Computed values

Within r²SCAN, BaSrAg2O4 (P4/mmm) is found to have a volume of 15.8 Å³/atom. Within MACE-MPA-0 (machine-learned potential), Fe$_2$GaIr$_4$Pd$_2$Ti$_4$Zn$_3$ (No. 42) is found to have a volume of 14.1 Å³/atom. Within r²SCAN, BPdPt$_4$ (No. 15) is found to have a volume of 14.4 Å³/atom. LuMoO$_4$ (No. 13) was studied in r2SCANh, where its volume equals 11.6 Å³/atom. Within r²SCAN, ordered W$_{0.5}$Mo$_{0.5}$Ni$_7$ (No. 123) is found to have a volume of 11.0 Å³/atom. AmPo$_6$Tl$_9$ (No. 87) was studied in r2SCAN+rVV10, where its volume equals 33.9 Å³/atom. Ba$_4$Nb$_3$O$_{12}$Sr (No. 229) was studied in r²SCAN, where its volume equals 15.0 Å³/atom. TeY$_2$Zn$_2$ (No. 187) was studied in r²SCAN, where its volume equals 24.4 Å³/atom. Within HISS, N$_5$Ta$_3$TiV (No. 156) is found to have a volume of 9.9 Å³/atom. Within r2SCAN+U+rVV10, Cl$_5$MnPu (No. 15) is found to have a volume of 30.2 Å³/atom. AgCsH$_2$I$_4$ (No. 97) was studied in MS0, where its volume equals 35.6 Å³/atom. Within r²SCAN, F$_{10}$La$_3$Rb (No. 225) is found to have a volume of 16.8 Å³/atom. RhTi$_4$Zr (No. 12) was studied in r²SCAN, where its volume equals 17.3 Å³/atom. CHfTeZr (No. 160) was studied in r²SCAN, where its volume equals 17.9 Å³/atom. InNiO$_2$ (No. 12) was studied in PET-OMat-S (machine-learned potential) (remark: doubtful: it relaxed to a cell whose proportions differ from the given one's by over 8%), where its volume equals 13.3 Å³/atom. Within r²SCAN, CoGe (No. 193) is found to have a volume of 13.5 Å³/atom. Within PBEsol, MoP$_4$TaW$_2$ (No. 187) is found to have a volume of 14.5 Å³/atom. When AuZn (Pm-3m) is measured, the volume is 15.48 Å³/atom (diffraction). AuZn (No. 10) was studied in r²SCAN, where its volume equals 15.6 Å³/atom. ordered AlP$_{0.6}$As$_{0.4}$ (No. 160) was studied in r²SCAN, where its volume equals 21.5 Å³/atom. Within r²SCAN, Mg4RhPt6Si6 (Im-3m) is found to have a volume of 15.1 Å³/atom. ordered Mg$_{0.25}$Cd$_{0.75}$Se (No. 12) was studied in PET-OMat-S (machine-learned potential), where its volume equals 23.1 Å³/atom. Br$_2$Se$_2$Th (No. 2) was studied in r2SCAN+rVV10, where its volume equals 32.6 Å³/atom. Co$_6$NiPt$_{12}$ (No. 148) was studied in r²SCAN, where its volume equals 13.9 Å³/atom. Within optB86b-vdW, AsCa$_3$I$_2$MgP (No. 6) is found to have a volume of 28.8 Å³/atom.